Simulation summary

According to r2SCAN+rVV10, Ti3AlC (110) grown on CdSiAs2 (101) (remark: this method failed a lab check: work of separation) has a work of separation of 3.00 J/m2.

According to r2SCAN with spin–orbit coupling, hole carriers in LiLaGe2 in Pnma (remark: The undoped crystal's own electrons and holes change the coefficient by 10 μV/K or more up to 10²¹ per cm³ at 300 K, up to 10²¹ at 600 K and up to 10²¹ at 900 K, and the second set's often at heavier doping and lower temperature too. Those values, of which some even have their sign reversed, hang on the overlap, and on giving electrons and holes the same relaxation time. r2SCAN can close a real gap. HSE06 gives these bands no gap) has a Seebeck coefficient at 600 K and a carrier concentration of 1e+18 cm⁻³ of 4 uV/K, a Seebeck coefficient at 600 K and a carrier concentration of 1e+19 cm⁻³ of 4 uV/K, a Seebeck coefficient at 600 K and a carrier concentration of 1e+20 cm⁻³ of 4 uV/K and a Seebeck coefficient at 600 K and a carrier concentration of 1e+21 cm⁻³ of 3 uV/K.

According to r2SCAN meta-GGA, Pd8Zn2Bi in C2/m has a Bi quadrupolar coupling constant C_Q (absolute value) of 261 MHz and a Bi NQR frequency ν_NQR (highest line) of 43.4 MHz.

At the r2SCAN meta-GGA level, Ir-193 Mossbauer data on ScCoIr2B2 in Cmmm shows an Ir isomer shift δ (vs. Ir metal) of 0.21 mm/s.

In experiments on HfRh (Pm-3m), the formation enthalpy is -191.6 kJ/mol (experimental value quoted from Topor and Kleppa). At the rev-vdW-DF2 level, B2 HfRh shows a formation energy per atom of -0.8 eV atom⁻¹.

According to HSE06 hybrid DFT, dizirconium trioxide (Zr2O3) in Pnma has a calculated E_g^dir of 0.85 eV and a calculated electronic band gap E_g with SOC included of 0.67 eV.

According to r2SCAN meta-GGA, ordered Sr0.5Ca0.5AuGa in P-3m1 has a min. optical phonon freq. at Γ (imag. as negative) of 58.52 cm⁻¹.

According to r2SCANh, KHI2 in Immm has a mean atomic volume of 40 Å³/atom.

According to r2SCAN meta-GGA, Sc2Ti2CSb2 in I4/mmm (remark: metallic, and in good metals electrons carry most of the heat) has a Pugh's ratio B/G of 1.75, a longitudinal acoustic velocity of 5.44 km/s, a speed of sound (transverse waves) of 3.10 km/s, an average speed of sound of 3.45 km/s, a Debye temperature (Θ_D) of 387 K and a minimum phonon thermal conductivity of 0.92 W/(m·K).

According to r2SCAN+rVV10, cubic dirubidium telluride has a formation energy per atom of -1.2 eV atom⁻¹.

According to r2SCAN+rVV10, melt-quenched amorphous As–Se–S (8 at.% As, 87 at.% Se and 5 at.% S) (remark: a learned potential made the glass; its conductivities tend to be high) has an amorphous limit of thermal conductivity (Cahill–Pohl) at 300 K of 0.23 W/(m·K), a high-temperature amorphous limit of thermal conductivity (Cahill–Pohl) of 0.23 W/(m·K), a longitudinal sound speed c_L of 1.96 km/s and a transverse elastic wave velocity of 1.03 km/s.

According to HSE06 hybrid DFT, a Pd(Mo) center (6-fold site) in Mo3B2 in P4/mbm (sublattice concentration 1/18) has a density of states within about 0.4 eV of the Fermi energy of 0.372 states/eV per atom.

According to r2SCAN meta-GGA, RhTi6S12 in C2/m has a real part of the dielectric function at 633 nm of 3.7 and an ε_2 at 633 nm of 11.

According to r2SCAN meta-GGA, Sc2IrAuGa4 in Amm2 has an interband part of Im ε(ω) at a photon energy of 3 eV of 14 and an interband part of Im ε(ω) at a photon energy of 5 eV of 8.7.

According to HSE06 hybrid DFT, Be on Ga's site next to Sc on Ga's site in wurtzite GaN in P63mc has a charge-state transition level (-1/0) referenced to the VBM of 0.46 eV and a charge-state transition level (-1/0) under the CBM of 2.73 eV.

According to HISS, Na6S2Se in I4/mmm has a mean atomic volume of 24 Å³/atom.